DFT results

| Compound | Symmetry | Functional | Result | expt. |
|---|---|---|---|---|
| CuFeO2 | Pnma | HSE06 | maximum on-site magnetic moment 3.74 μB; μ_0M 0.00 T; energetic preference for ferromagnetism over the lowest-lying alternative ordering -244 meV per magnetic atom | CuFeO2 (delafosite, R-3m): ordered moment 4.4 μB (for Fe); CuFeO2 (delafossite, rhombohedral, R-3m): saturation moment per atom 1.25 μB (powder, in a saturating field, 8 K, pulsed-field magnetization) |
| AgPSe3F6 | C2/m | r2SCAN+rVV10 shifted to the HSE06 gap | direct absorption edge (α = 1 μm⁻¹) 3.10 eV; computed optical absorption onset relative to E_g 0.25 eV; direct absorption edge (α = 10 μm⁻¹) 3.38 eV; α_direct at λ = 589 nm 0.00 per μm; η_max of an ideal 0.5 μm thick solar cell (direct transitions only) 3.6 % | - |